Simulation summary

When triclinic copper tungstate [No. 2] is calculated with r2SCAN, the modulus of rigidity is 40.0 GPa, the Young's modulus E is 104 GPa, the Poisson's coefficient ν is 0.29, the density is 7.09 g cm⁻³, the inverse volume compressibility is 70.6 GPa and the universal anisotropy is 2.7. Experiment gives it a density of 7.5 g/cm³ (298 K) and a bulk modulus of 139 GPa (triclinic cuproscheelite, high-pressure powder x-ray diffraction).
When tetragonal Ba₂YAg₃Bi₄ [No. 115] is calculated with r2SCAN+rVV10, the modulus of rigidity is 16.9 GPa, the Young's modulus E is 45.1 GPa, the Poisson's coefficient ν is 0.34, the density is 8.24 g cm⁻³, the inverse volume compressibility is 45.9 GPa and the universal anisotropy is 0.14.